We ran HSE06@PBE on cesium tin(IV) chloride (No. 225) and found that its theoretical gap between filled and empty levels is 3.871 eV.
We ran GGA-PBE on In₆P₅Sb (No. 6) and found that its theoretical gap between filled and empty levels is 0.000 eV.
When a neutral Ge monovacancy (V_Ge) (site 2 of 3) in ordered Ge₀.₃₇₅Si₀.₆₂₅ (No. 156) (32-atom cell) is calculated with GGA-PBE, the theoretical gap between filled and empty levels is 0.000 eV.
When Ge at the Sb position (Ge_Sb) in BiSbSeTe₂ (No. 160) (1 in 7) is calculated with GGA-PBE, the theoretical gap between filled and empty levels is 0.000 eV.
When Al₃N₂P (No. 44) is calculated with GGA-PBE, the theoretical gap between filled and empty levels is 0.000 eV.
We ran PBE+D3(BJ) on a neutral N monovacancy (V_N) (next to 3 Ge) in ordered Ge₁.₅Si₁.₅N₄ (No. 174) (28-atom cell) and found that its theoretical gap between filled and empty levels is 0.000 eV.
We ran PBE0 on neutral Ga on the P site (Ga_P) in ordered Ga₀.₂₅Al₀.₇₅As₀.₅Sb₀.₂₅P₀.₂₅ (No. 6) (32-atom cell) (remark: doubtful: the moment doesn't fit the electron count, so bands are partly filled on this k-mesh) and found that its theoretical gap between filled and empty levels is 0.000 eV, its net spin moment of the cell is 1 μB and its largest spin moment on one atom is 0.118 μB.
When Mn at the Si position (Mn_Si) in Ge₅Si (No. 4) (1 in 4) is calculated with HSE (remark: doubtful: the moment doesn't fit the electron count, so bands are partly filled on this k-mesh), the theoretical gap between filled and empty levels is 0.000 eV, the net spin moment of the cell is 3.75 μB and the largest spin moment on one atom is 3.941 μB.
In the lab, In0.5Ga0.5N (alloy, wurtzite, P63mc) shows a band gap of 1.75 eV (film, 295 K, optical absorption). We ran GGA-PBE on InGaN2 (P3m1) and found that its theoretical gap between filled and empty levels is 0.147 eV and its theoretical widest gap near the Fermi level is 0.204 eV.
We ran GGA-PBEsol on Bi substituting for Si (site 1 of 3) in SnSi2Ge3 (P2) (1 in 8) and found that its theoretical gap between filled and empty levels is 0.000 eV.
When a neutral Se vacancy (site 6 of 7) in Ga8Se7S (P1) (32-atom cell) is calculated with HSE06@PBE, the theoretical gap between filled and empty levels is 0.683 eV.
When BiSb₃Se₂Te₄ (No. 8) is calculated with PBE+D3(BJ), the theoretical gap between filled and empty levels is 0.089 eV.
We ran rev-vdW-DF2 on P at the Se position (P_Se) (next to 3 Hf) in ordered Hf₀.₅Ti₀.₅SSe (No. 156) (1 in 8) and found that its theoretical gap between filled and empty levels is 0.000 eV.
We ran PBE+D3(BJ) on Bi₆TeSe₅ (No. 156) and found that its theoretical gap between filled and empty levels is 0.000 eV.
We ran GGA-PBEsol on ordered CdSe₀.₅Te₀.₅ (No. 160) and found that its theoretical gap between filled and empty levels is 0.149 eV.
We ran HSE on Si substituting for B in Li3BS3 (Pnma) (1 in 4) and found that its theoretical gap between filled and empty levels is 1.999 eV, its net spin moment of the cell is 1 μB and its largest spin moment on one atom is 0.233 μB.